First-principles data

Task: estimate the DFT (r2SCAN) result for Rb2BaP4O12 (I-4).
Answer: mean electron effective mass 0.53 m_e

Task: estimate the DFT (r2SCAN) result for tetragonal MgSb2O6 (No. 136) (at 600 K).
Answer: lattice thermal conductivity within one 100 nm grain (a) 7.8 W/(m K), lattice thermal conductivity within one 100 nm grain (b) 7.8 W/(m K) and lattice thermal conductivity within one 100 nm grain (c) 8.1 W/(m K)

Task: estimate the DFT (r2SCAN) result for the (011) surface plane of orthorhombic La3SiN4F (No. 62) (top layer F, then La, from the bulk band edges).
Answer: surface ionization energy 2.78 eV

Task: estimate the hybrid DFT (HSE06) result for AgGaO2 (Pna21).
Answer: computed least direct gap 1.94 eV and computed band gap with spin-orbit coupling 1.78 eV
In experiments on it, the band gap is 2.2 eV (powder) and the band gap is 2.18 eV (β, cristobalite structure).

Q: What does DFT (r2SCAN) give for TaPtGa (F-43m) (remark: signs depend on the cell's orientation)?
A: The ions' part of the Pockels coefficient (r41) is -0.59 pm/V.

Q: What does DFT (r2SCAN) give for hydrogen at an interfacial interstitial position in the Ti5Si3(0001)/Si(111) contact (0.49×10¹⁴ per cm²) (remark: an idealized interface; this method failed its lab check)?
A: The shift of the electron barrier (doped less clean) is -0.01 eV.

Task: estimate the HSE06+D3 result for a 2D sheet of orthorhombic ordered ScOCl0.5Br0.5 (No. 25) (1 layer).
Answer: cleavage energy 0.16 J/m2

Task: estimate the DFT (r2SCAN) result for orthorhombic Ti2Pd3Pt (No. 65).
Answer: states at Fermi level with spin-orbit coupling 0.51 per eV per atom

Task: estimate the r2SCAN+rVV10 result for orthorhombic RbNiThS3 (No. 63).
Answer: mean spins with what they induce (Ni) 1 μB

Q: What does DFT (r2SCAN) give for orthorhombic SrCuSbS3 (No. 55)?
A: The band centre from the valence band top (filled shells, S 3p) is -3.21 eV.

Task: estimate the r2SCAN+rVV10 result for triclinic C11H12N2O3S (No. 2).
Answer: formation energy -0.28 eV/atom

Q: What does HISS give for the (100) surface of Na2MgSnSe4 (I-4) (10.3 Å film)?
A: The computed smallest direct gap is 3.082 eV.

Q: What does r2SCAN+D3(BJ)-ATM+SOC give for tetragonal CaPtN (No. 123)?
A: The formation energy is -0.85 eV/atom.

Task: estimate the DFT (r2SCAN) result for orthorhombic Li4TiO4 (No. 63).
Answer: distance to the next valence band 0.00 eV

Q: What does r2SCAN+U give for orthorhombic YMnO2(BO3) (No. 52)?
A: The volume is 10.8 Å³/atom.

Q: What does rev-vdW-DF2 give for monoclinic ZnAl2HfN4 (No. 6) (remark: doubtful)?
A: The hole mass (harmonic mean over directions) is 4.543 m_e.

Task: estimate the hybrid DFT (HSE06) result for orthorhombic C7H8S3 (No. 19).
Answer: computed least direct gap 4.43 eV and computed band gap with spin-orbit coupling 4.42 eV

Q: What does r2SCAN+rVV10 shifted to the HSE06 gap give for tetragonal CsPbI2F (No. 123)?
A: The refractive index at long wavelengths is 2.14, the electronic permittivity is 4.60, the refractive index at 589 nm is 2.41, the birefringence at long wavelengths is 0.463, the birefringence at 589 nm is 0.762 and the onset of direct absorption at 1 per μm is 2.22 eV.

Q: What does optPBE-vdW give for hexagonal Ti4CuInN2 (No. 187)?
A: The formation energy is -1.04 eV/atom.

Task: estimate the DFT (r2SCAN) result for the (110) surface plane of weberite-type La3TaO7 (top layer half a plane of O, then O and, on the other side, top layer half a plane of O, then 3 O).
Answer: mean surface energy 0.92 J/m², filled surface states above valence top 0.28 eV and mean tensile surface stress averaged over directions 1.5 N/m

Q: What does PET-OMat-S (machine-learned potential) give for monoclinic Sn5Ge4C3 (No. 8)?
A: The shear modulus (Hill average) is 18.95 GPa, the Young's modulus (Hill average) is 50.00 GPa, the Poisson's ratio (Hill average) is 0.320, the longitudinal speed of sound in a polycrystal is 3.464 km/s, the transverse speed of sound in a polycrystal is 1.784 km/s and the elastic Debye temperature is 214.3 K.

Q: What does r2SCAN + spin-orbit coupling give for holes in Cu2ZrS3 (C2/m) (remark: The undoped crystal's own electrons and holes change the coefficient by 10 μV/K or more up to 10¹⁸ per cm³ at 600 K and up to 10¹⁹ at 900 K, and the second set's often at heavier doping and lower temperature too. Those values, of which some even have their sign reversed, hang on the gap, and on giving electrons and holes the same relaxation time. r2SCAN usually makes a gap too narrow)?
A: The Seebeck coefficient at 300 K (doping 1e+18 per cm³) is 636 μV/K, the Seebeck coefficient at 300 K (doping 1e+19 per cm³) is 438 μV/K, the Seebeck coefficient at 300 K (doping 1e+20 per cm³) is 245 μV/K and the Seebeck coefficient at 300 K (doping 1e+21 per cm³) is 90 μV/K.

Q: What does DFT (r2SCAN) give for AmSb5O12 (R-3m)?
A: The volume is 13.9 Å³/atom.

Q: What does r2SCAN + spin-orbit coupling give for holes in the valence band of monoclinic Li2ZrF6 (No. 15) (remark: The holes are so heavy that they may hop rather than move in bands, which the calculation assumes)?
A: The highest power factor over relaxation time (300 K) is 10 ×10¹⁰ W/(m K² s), the highest power factor over relaxation time (600 K) is 12 ×10¹⁰ W/(m K² s) and the highest power factor over relaxation time (900 K) is 11 ×10¹⁰ W/(m K² s).

Task: estimate the r2SCAN+U result for cubic V2Si2O7 (No. 227).
Answer: rms displacement along one axis at 298 K (V) 0.078 Å, rms displacement along one axis at 298 K (Si) 0.047 Å and rms displacement along one axis at 298 K (O) 0.060 Å

Q: What does DFT (r2SCAN) give for orthorhombic CaAlSn (No. 62)?
A: The unscreened plasma energy of free electrons is 3.92 eV, the least unscreened plasma energy over polarisations is 3.09 eV, the lowest plasmon is 13.03 eV, the plasmonic quality −ε1/ε2 at 633 nm is 0.14, the sunlight absorbed by an opaque piece is 43 % and the daylight through a 10 nm film is 24 %.

Task: estimate the DFT (r2SCAN) result for Sr2Pd3InGa4 (P-4m2).
Answer: volume 20.9 Å³/atom

Q: What does MS1 give for the (100) surface plane of tetragonal MgCu2SiS4 (No. 121) (13.4 Å film) (remark: doubtful: it includes the strain energy of another functional's geometry)?
A: The surface energy is 0.99 J/m2.

Q: What does r2SCAN with HSE06 band edges give for Li on Hg's site in Mg3HgS4 (P-43m)?
A: The emission width at 300 K (electron capture at charge 0) is 0.51 eV.

Q: What does r2SCAN+U give for tetragonal RaCuFeCmO5 (No. 99)?
A: The nearest neighbours (Fe–O) is 1.84 Å, the nearest neighbours (Cu–O) is 1.97 Å, the nearest neighbours (Cm–O) is 2.45 Å and the nearest neighbours (Ra–O) is 2.80 Å.

Q: What does r2SCAN+rVV10 give for hexagonal Ti(0001) on tetragonal TiAlN2(001) [rock salt (100)]?
A: The work of separation is 3.79 J/m², the shortest distance across is 2.19 Å and the contact potential is 3.02 eV.

Q: What does hybrid DFT (HSE06) give for monoclinic ordered Zn1.5Cd0.5GePbAs4 (No. 5) (remark: doubtful: it includes the strain energy of another functional's geometry)?
A: The energy of mixing from Zn2GePbAs4 and Cd2GePbAs4 in the I-42m structure is 3.949 meV/atom.